DFT results

Experimentally, unstrained NbAs2 (C2/m) has a band gap of 0 eV (a metal, no gap). Within BEEF-vdW, NbAs$_2$ [C2/m, monoclinic] (+2.4% biaxial strain in the (001) plane) is found to have a computed band gap E$_g$ of 0.0 eV. Within r2SCAN+U, BaZnFeF7 [P21/c] is found to have an electron density-of-states effective mass of 43 m_e, an effective conduction band density of states (300 K) of 7e+21 per cm³, an energy separation to the next conduction band of the same spin of 0.00 eV, a hole effective mass of 23 m_e, a valence-band density-of-states effective mass of 15 m_e and an effective valence band density of states (300 K) of 1.5e+21 per cm³.